Crystal  Space group  System  experiment  Method  Remark  Result
LiLa2Mg3  R-3m  -  -  r2SCAN with the coupling to phonons  -  Sommerfeld coefficient γ in r2SCAN 17.30 mJ/(mol K²)
Cu3Fe4CmO12  Im-3, #204  -  -  HSE06  -  sizes of the largest moments within atomic spheres (Cm) 6.65 μB; sizes of the largest moments within atomic spheres (Fe) 3.98 μB
CdIn2S4  Fd-3m  -  volume 22.48 Å³/atom (diffraction)  r²SCAN  -  volume 23.2 Å³/atom
CuLi3S2  P4_2/mcm, #132  point defect Ni_Cu  -  the study of a defect (r2SCAN, against HSE06's band edges)  -  defect's formation energy in mid-gap, under the growth that favours it 1.08 eV
HfSrS3  I4/mcm, #140  -  -  r²SCAN  -  energy of formation -2.06 eV/atom
RuLa2C4  Ibam, #72  -  -  r²SCAN  -  permittivity at 633 nm (ε1) 8.7; permittivity at 633 nm (ε2) 13
Al2RaBr6  R3, #146  -  -  rVV10  -  energy of formation -1.60 eV/atom
Mo2SbO8  P-3m1  -  -  r2SCAN+U+rVV10  -  exfoliation energy 28.9 meV/Å²; exfoliation energy 78 meV/atom
Ni9LaSi4  I4/mcm, #140  -  -  r²SCAN  -  nearest neighbours (Ni–Si) 2.30 Å; nearest neighbours (Ni–Ni) 2.36 Å; nearest neighbours (La–Ni) 3.15 Å
TiCu3Te4  P-43m, #215  -  -  r2SCAN+rVV10  -  reflectance (450 nm) 33 %; reflectance (550 nm) 42 %; reflectance (633 nm) 39 %; reflectance (650 nm) 37 %
C10H10Cl2N2O2  P2_1, #4  -  -  r2SCAN + spin-orbit coupling  -  valence spin splitting 0.00 meV; conduction spin splitting 0.00 meV
ordered ZnS0.8Te0.2  R3m, #160  at 4.5 GPa  -  Stillinger-Weber (force field)  -  lowest optical phonon at the zone centre (negative if imaginary) 51.85 cm⁻¹
InSbSe2  R-3m  -  -  r2SCAN+rVV10  -  shear modulus 24 GPa; Young's modulus 61 GPa
IrLiSe2  R-3m, #166  -  -  r²SCAN  -  lowest optical phonon at the zone centre (negative if imaginary) 87.80 cm⁻¹
Ruddlesden-Popper ZrBa2S4  -  free carriers (electrons)  -  r2SCAN + spin-orbit coupling  The undoped crystal's own electrons and holes change the coefficient by 10 μV/K or more up to 10¹⁸ per cm³ at 900 K, and the second set's often at heavier doping and lower temperature too. Those values hang on the gap, and on giving electrons and holes the same relaxation time. r2SCAN usually makes a gap too narrow. HSE06 gives these bands a gap of 1.35 eV  Seebeck coefficient at 600 K (doping 1e+18 per cm³) -512 μV/K; Seebeck coefficient at 600 K (doping 1e+19 per cm³) -314 μV/K; Seebeck coefficient at 600 K (doping 1e+20 per cm³) -121 μV/K
Sr2Cd3ZnGa4  P-4m2  -  -  PET-OMat-S (machine-learned potential)  -  volume 24.0 Å³/atom